{"compound": "AlF3 (aluminium fluoride)", "space_group": "Pm-3m", "method": "SevenNet-l3i5 (machine-learned potential)", "volume [A^3/atom]": 12.0, "measured": "AlF3 (R-3c): volume = 10.92 Å³/atom (diffraction)"}
{"compound": "ordered Cd0.5Zn0.5Te0.5Se0.5", "space_group": "Cc", "system": "electrons as charge carriers", "method": "HSE06 + spin-orbit coupling", "thermopower at 300 K for a doping level of 1e+18 cm⁻³ [μV K⁻¹]": -221, "thermopower at 300 K for a doping level of 1e+19 cm⁻³ [μV K⁻¹]": -74}
{"compound": "nickel tin germanide (Ni9SnGe2)", "space_group": "P4/mmm", "method": "DFT (r2SCAN)", "absorptive part of the interband relative permittivity at 0.5 eV": 30, "absorptive part of the interband relative permittivity at 0.75 eV": 56, "absorptive part of the interband relative permittivity at 1 eV": 84, "absorptive part of the interband relative permittivity at 1.25 eV": 72, "absorptive part of the interband relative permittivity at 1.5 eV": 52, "absorptive part of the interband relative permittivity at 2 eV": 23}
{"compound": "SiTe", "space_group": "Cm", "method": "r2SCAN + spin-orbit coupling", "remark": "The undoped crystal's own electrons and holes change the coefficient by 10 μV/K or more up to 10¹⁸ per cm³ at 600 K and up to 10¹⁹ at 900 K, and the second set's often at heavier doping and lower temperature too. Those values, of which some even have their sign reversed, hang on the gap, and on giving electrons and holes the same relaxation time. r2SCAN usually makes a gap too narrow. HSE06 gives these bands a gap of 0.92 eV", "intrinsic conductivity per unit relaxation time (σ/τ) at T = 300 K [×10¹⁸ per Ω m s]": 2.4e-05, "intrinsic conductivity per unit relaxation time (σ/τ) at T = 600 K [×10¹⁸ per Ω m s]": 0.029, "intrinsic conductivity per unit relaxation time (σ/τ) at T = 900 K [×10¹⁸ per Ω m s]": 0.40}
{"compound": "Hf4RhN2", "space_group": "Cmcm", "method": "DFT (r2SCAN)", "volume [A^3/atom]": 15.0}
{"compound": "europium zinc niobium oxide (Eu3ZnNb2O9)", "space_group": "P-3m1", "method": "DFT (r2SCAN)", "me* in the ab plane [m0]": 0.74, "c-axis electron effective mass [m0]": 0.89}
{"compound": "chromium platinum phosphide (CrPt5P)", "space_group": "P4/mmm", "method": "MACE-MPA-0 (machine-learned potential)", "remark": "without LO-TO splitting", "maximum zone-center phonon frequency (no LO-TO splitting) [1/cm]": 343}
{"compound": "scandium palladium silicide (Sc6Pd5Si)", "space_group": "Cmmm", "method": "DFT (r2SCAN)", "bulk resistivity times mean free path along the axis where the product is largest [×10⁻¹⁶ Ω m²]": 16.1}
{"compound": "Cs2LiEuI6", "space_group": "Fm-3m", "method": "r2SCAN+rVV10", "N(EF) including spin-orbit coupling [per eV per atom]": 0.65}
{"compound": "Cu2CdSiSe2S2", "space_group": "Fmm2", "system": "600 K", "method": "DFT (r2SCAN)", "frequency at 50% cumulative lattice thermal conductivity for 100 nm grains [1/cm]": 37, "frequency at 90% cumulative lattice thermal conductivity for 100 nm grains [1/cm]": 77}
{"compound": "intermetallic AlMn", "space_group": "P4/mmm", "system": "(001) biaxial strain, ε∥ = +2.4%, ε⊥ = 0", "method": "DFT (PBEsol)", "remark": "not the ground state", "DOS within ~0.4 eV of EF [states/eV per atom]": 1.492, "largest on-site spin moment [μB]": 1.855, "strain-induced change in total energy [meV per atom]": 14.28, "mean in-plane stress (negative in compression) [GPa]": 6.701, "measured": "unstrained AlMn (τ, P4/mmm): ordered moment = 1.94 μB (for Mn)"}
{"compound": "LaSiBO5", "space_group": "P31", "system": "Si vacancy, in the growth that favours it most", "method": "r2SCAN with HSE06 band edges", "ΔHf (EF = E_VBM + Eg/2) [eV]": 1.64}
{"compound": "La2MnNi3As4", "space_group": "P-4m2", "method": "DFT (r2SCAN)", "volume [A^3/atom]": 17.7}
{"compound": "Y2OBr3", "space_group": "C2/m", "method": "r2SCAN+rVV10", "Bader partial charge averaged over Y sites [e]": 1.94, "Bader partial charge averaged over O sites [e]": -1.49, "Bader partial charge averaged over Br sites [e]": -0.75}
{"compound": "calcium vanadium oxide (CaV2O4)", "space_group": "C222_1", "method": "hybrid DFT (HSE06)", "high-frequency dielectric constant": 4.93, "n": 2.22, "birefringence": 0.161, "normal-incidence reflectivity from ε∞": 0.144, "αe [Å³ per formula unit]": 10.0}
{"compound": "Bi5O7(NO3)", "space_group": "P21/c", "method": "DFT (r2SCAN)", "elastic tensor component C44 [GPa]": 23.4, "elastic tensor component C55 [GPa]": 20.0, "elastic tensor component C66 [GPa]": 18.6, "elastic tensor component C15 [GPa]": 9.6, "elastic tensor component C25 [GPa]": 1.4, "elastic tensor component C35 [GPa]": -2.1}
{"compound": "intermetallic BaCaZn", "space_group": "P4/nmm", "method": "DFT (r2SCAN)", "ΔHf [eV/atom]": -0.14}
{"compound": "YInSn", "space_group": "P3m1", "method": "DFT (r2SCAN)", "reflection dip wavelength λ_dip [nm]": 580, "reflectance at the local minimum of the reflection spectrum [%]": 47}
{"compound": "Fe2AlB2", "space_group": "P4/mbm", "method": "DFT (r2SCAN)", "minimum site-exchange energy of two unlike atoms [eV]": 2.33}
{"compound": "gadolinium molybdenum oxide (Gd2Mo2O7)", "space_group": "I4_1/a", "method": "r2SCAN+U", "specific heat (300 K) [kJ/(kg K)]": 0.358}
{"compound": "C10H10O2", "space_group": "P-1", "method": "r2SCAN+rVV10", "elastic tensor component C44 [GPa]": 4.7, "elastic tensor component C55 [GPa]": 14.0, "elastic tensor component C66 [GPa]": 4.3, "elastic tensor component C14 [GPa]": -4.0, "elastic tensor component C15 [GPa]": 0.8, "elastic tensor component C16 [GPa]": 0.1}
{"compound": "Mo2N", "space_group": "R-3m", "system": "at 8 GPa", "method": "HISS", "DOS within ~0.2 eV of EF [states/eV per atom]": 0.382, "Fermi velocity averaged over the Fermi surface [10⁵ m/s]": 5.003}
{"compound": "BaY2O4 (barium yttrium oxide)", "space_group": "Pnma", "system": "interstitial H (H_i), growth conditions giving the lowest defect formation energy", "method": "r2SCAN with HSE06 band edges", "defect formation energy of the +1 charge state for EF at the valence band edge [eV]": -1.82, "defect formation energy of the -1 charge state for EF at the valence band edge [eV]": 5.54}
{"compound": "intermetallic V6CoIr", "space_group": "Pm-3", "method": "DFT (r2SCAN)", "plasma frequency [eV]": 3.05, "√⟨v_F²⟩ [×10⁵ m/s]": 2.97, "λ × ρ0 [×10⁻¹⁶ Ω m²]": 17.1}
{"compound": "Sr2AsI", "space_group": "R-3m", "method": "hybrid DFT (HSE06)", "calculated lowest direct bandgap [eV]": 2.362}
{"compound": "HoRu2P2", "space_group": "I4/mmm", "method": "DFT (r2SCAN)", "bare Drude plasma energy [eV]": 4.39, "lowest of the three principal unscreened plasma energies [eV]": 3.80, "ħω of the lowest plasmon [eV]": 20.93, "opaque-surface solar absorptance α_sol [%]": 48, "daylight transmittance of a 10 nm film [%]": 32, "energy width ΔE of the hyperbolic window [eV]": 0.00}
{"compound": "Ni (nickel)", "space_group": "Fm-3m", "method": "revTPSS", "net magnetization [μB per atom]": 0.65, "measured": "saturation moment per atom = 0.6 μB (fcc)"}
{"compound": "Mg2(SeO3)F2", "space_group": "Pnma", "system": "Ho replacing Mg (HoMg)", "method": "r2SCAN with HSE06 band edges", "remark": "4f levels left out", "trap level Et − Ev (+/-) [eV]": 4.43, "trap depth Ec − Et (+/-) [eV]": 2.38}
{"compound": "Ni (111)–CuAlO2 (01−12) (delafossite type) interface", "method": "r2SCAN+rVV10", "remark": "this method failed a lab check: a work of adhesion's change between two substrates", "work of interfacial separation per unit area [J m-2]": 1.47, "work of adhesion Wad (at most 2γ_metal) [J m-2]": 1.47, "Young contact angle θY [degrees]": 114}
{"compound": "intermetallic HfRe3CoIr3", "space_group": "P-6m2", "system": "(11-20) slab", "method": "DFT (r2SCAN)", "workfunction [eV]": 4.35}
{"compound": "Ta2Ru3In", "space_group": "P4/mmm", "method": "DFT (r2SCAN)", "DOS(EF) [per eV per atom]": 0.49}
{"compound": "Li3CuB3O7", "space_group": "P-1", "method": "r2SCAN+U", "per-atom electron population of the occupied Cu(3d) states": 9.2, "occupied Cu 3d band center relative to the valence band maximum [eV]": -3.14, "per-atom electron population of the occupied B(2p) states": 1.1, "occupied B 2p band center relative to the valence band maximum [eV]": -5.07, "per-atom electron population of the occupied O(2p) states": 5.1, "occupied O 2p band center relative to the valence band maximum [eV]": -3.29}